crystal & space group & system & method & result & measured \\
\hline
Ti2YN & P63/mmc & - & PBE & computed energy gap 0.00 eV & - \\
cubic ZrCu2Zn & Fm-3m, #225 & - & r2SCAN & net magnetic moment μ 0.00 Bohr magnetons per atom & - \\
tetragonal Zr2CuSb3 & P-4m2, #115 & - & r2SCAN+rVV10 & formation energy from the elements -0.55 eV atom⁻¹ & - \\
Fe2WN3 & P-6m2 & - & r2SCAN & crystallographic density Dx 9.67 g/cm3; cohesion energy 5.53 eV atom⁻¹; DOS at EF 0.136 per eV per atom & - \\
monoclinic KNbMoO6 & Pm, #6 & - & r2SCAN & net magnetic moment μ 0.00 Bohr magnetons per atom & - \\
tetragonal TiH2 & - & - & LAK & V/N 7.3 A^3/atom & volume = 7.25 Å³/atom (diffraction) \\
TaNbC2 & P4/mmm & - & r2SCAN & lowest optical-branch frequency at the BZ center (negative for an imaginary mode) 181.8 cm^-1 & - \\
orthorhombic InS & Pnnm, #58 & - & r2SCAN & V/N 24.9 A^3/atom & volume = 23.29 Å³/atom (diffraction) \\
PdZnBi & F-43m & - & PBEsol & net magnetic moment μ 0.00 Bohr magnetons per atom & - \\
orthorhombic CsAgCd3Te4 & C222, #21 & - & r2SCAN+rVV10 & net magnetic moment μ 0.00 Bohr magnetons per atom & - \\
hexagonal LiPt & P-6m2, #187 & - & PBE & near-Fermi-level density of states (DOS, window half-width ≈ 0.2 eV) 0.317 states/eV per atom; mean Fermi velocity ⟨vF⟩ 8.567 10⁵ m/s & - \\
monoclinic CuAuS4 & P2_1/m, #11 & - & r2SCAN+rVV10 & V/N 19.1 A^3/atom & - \\
Cu2GeS3 & C2221 & - & HSE06 & formation energy from the elements -0.43 eV atom⁻¹ & Cu2GeS3 (Cc): formation enthalpy = -213.7 kJ/mol (298 K, EMF) \\
K4Ni3F11 & Cmmm & - & r2SCAN+U & crystallographic density Dx 3.54 g/cm3; energy above the convex hull of competing phases 27 meV per atom & - \\
VW2MoC4 & Pmm2 & - & PBEsol & ρ(300 K) 22.1 micro-ohm cm & - \\
brucite (MgH2O2) & - & under +2.4% shear between [11-20] and [1-100] & PBE+D3(BJ) & bulk modulus K 56 GPa & unstrained MgH2O2 (brucite, P-3m1): bulk modulus = 40 GPa (298 K) \\